Computed values

compound & symmetry & case & measured & theory & remark & highest phonon wavenumber at q = 0 (without LO–TO splitting) [cm^-1] \\
\hline
YCuSTe & No. 166 & - & - & r2SCAN & without LO-TO splitting & 299 \\
Cu$_8$Fe$_2$O$_5$(PO$_4$)$_4$ & No. 5 & - & - & r2SCAN+U & without LO-TO splitting & 1103 \\
BaCrO4 & Pnma & - & - & r2SCAN & without LO-TO splitting & 1005 \\
Hg4TeSe2S & I-42m & - & - & r2SCAN+rVV10 & has imaginary modes; without LO-TO splitting & 244 \\
K$_2$PdCl$_4$ (potassium tetrachloropalladate(II)) & No. 123 & - & highest zone-centre phonon 332 cm⁻¹ (powder, far-infrared spectrum) & r2SCAN+rVV10 & without LO-TO splitting & 326 \\
LaPtAl$_3$ & No. 107 & - & - & HSE06 & without LO-TO splitting & 329 \\
MgZn4S2Se3 & R3m & - & - & r2SCAN & without LO-TO splitting & 357 \\
Mn$_2$SnS$_4$ & No. 65 & [010], [100] shear strain component = +2.25% & - & HSE06 & without LO-TO splitting & 312 \\
YAgS$_2$ & No. 156 & - & - & r2SCAN & without LO-TO splitting & 320 \\
SiSn & No. 24 & - & - & PBEsol & without LO-TO splitting & 437 \\
Ca(O$_2$)$_2$ (calcium superoxide) & No. 10 & - & - & r2SCAN+rVV10 & without LO-TO splitting & 1583 \\
Mo$_8$Pd & No. 139 & in the Nb$_8$Pd lattice & - & r2SCAN & without LO-TO splitting & 237 \\